Simulation summary

According to r2SCAN, Ba6Os2ON6 (space group R-3, no. 148) (remark: without LO-TO splitting) has a top optical phonon of 887 cm-1.

According to r2SCAN, EuGa2Si2O8 (space group P-3, no. 147) has a net moment of 0.54 μB/atom.

At the r²SCAN+rVV10 level, the Tl5Te2Cl (0 0 1) surface (space group I4/mcm, no. 140) (a half-occupied layer of Cl termination above 2 Tl, from the bulk band edges) shows a surface ionization energy of 3.97 eV.

At the r²SCAN+U level, Li5Ni3Ti2O10 (space group P-1, no. 2) shows a volume of 8.8 Å³/atom.

At the r²SCAN+U level, KFeMo2O8 (space group P-3m1, no. 164) shows a volume of 16.5 Å³/atom.

According to r2SCAN, Cu8As (space group I4/mmm, no. 139) has an elastic constant (C11) of 228 GPa, an elastic constant (C12) of 90.5 GPa, an elastic constant (C13) of 132 GPa, an elastic constant (C33) of 191 GPa, an elastic constant (C44) of 68.0 GPa and an elastic constant (C66) of 21.3 GPa.

At the r²SCAN with spin–orbit coupling level, holes in rhombohedral ErOF shows a Seebeck coefficient at 600 K (doping 1e+18 per cm³) of 783 μV/K, a Seebeck coefficient at 600 K (doping 1e+19 per cm³) of 585 μV/K, a Seebeck coefficient at 600 K (doping 1e+20 per cm³) of 386 μV/K and a Seebeck coefficient at 600 K (doping 1e+21 per cm³) of 189 μV/K.

According to PBEsol, MgCs2SiTeSe3 (space group Cm, no. 8) has a volume of 32.1 Å³/atom.

According to HSE06, SrIrPdGa2 (space group I-4m2, no. 119) has a density of states within about 0.2 eV of the Fermi level of 0.379 states/eV per atom.

According to SOGGA11, Pd6In3Ti2Ga (space group Cmmm, no. 65) has a volume of 17.2 Å³/atom.

At the r2SCAN level, InGa2SnS6 (space group C2/c, no. 15) shows a mean Bader charge (In) of 1.47 e, a mean Bader charge (Ga) of 1.34 e, a mean Bader charge (Sn) of 1.40 e and a mean Bader charge (S) of -0.93 e.

According to r²SCAN+D4, the SeCl2 (1 1 2) surface (space group P212121, no. 19) (remark: may be polar) has a surface energy of 0.12 J/m2.

According to SevenNet-0 (machine-learned potential), CuGeF6 (space group P-1, no. 2) (biaxially strained by -1.5% in the (001) plane, cell otherwise fixed) has a lowest optical phonon at the zone centre (negative if imaginary) of 87.77 cm⁻¹.

According to LDA, Pb4CdSTe4 (space group R-3m, no. 166) (+3% axial strain in the [1-100] direction) has a volume of 29.6 Å³/atom.

According to r2SCAN, PbLa2S4 (space group I-42d, no. 122) has a nearest neighbours (La–S) of 2.91 Å and a nearest neighbours (Pb–S) of 2.99 Å.

According to optB86b-vdW, half-Heusler LuNiSb (under 4 GPa pressure) has a volume of 19.4 Å³/atom. When LuNiSb (F-43m) at ambient pressure is measured, the volume is 20.04 Å³/atom (diffraction).

At the r2SCAN level, ZnBeS2 (space group Cm, no. 8) shows a mean electron mass of 0.42 m_e.

At the r2SCAN level, Ta6Ga5 (space group P63/mmc) shows a tensile strain at the peak stress of 20 % and an ideal tensile strength along c of 22.7 GPa.

According to r2SCAN, Mg2GaO2(BO3) (space group Pbam, no. 55) has a bulk modulus of 174 GPa.

According to r²SCAN+rVV10, tetragonal GeO2(100) on rhombohedral LiTaO3(11-20) has a work of separation of 2.63 J/m², a shortest distance across of 1.80 Å and an interface dipole of 1.34 eV.

At the MACE-MPA-0 (machine-learned potential) level, Sc3AlO6 (space group R-3, no. 148) shows an elastic constant C44 of 84.19 GPa, a Poisson's ratio (Hill average) of 0.285, a longitudinal speed of sound in a polycrystal of 8.580 km/s, a transverse speed of sound in a polycrystal of 4.705 km/s and an elastic Debye temperature of 695.3 K.

According to r2SCAN, Y5Ru4In (space group P4/mmm, no. 123) has a resistivity times mean free path along worst axis of 15.7 ×10⁻¹⁶ Ω m².

According to HSE06 with spin–orbit coupling, Bi3InSe6 (space group R3m, no. 160) has a hole mass in the heaviest direction of 0.38 m_e, a hole density of states mass of 0.35 m_e and an effective density of valence states at 300 K of 5.3e+18 per cm³.

According to HSE06 with spin–orbit coupling, Sr3AlAs3 (space group Cmce, no. 64) has a undoped conductivity over relaxation time (a, 900 K) of 0.00028 ×10¹⁸ per Ω m s, a undoped conductivity over relaxation time (b, 900 K) of 0.00046 ×10¹⁸ per Ω m s and a undoped conductivity over relaxation time (c, 900 K) of 0.00057 ×10¹⁸ per Ω m s.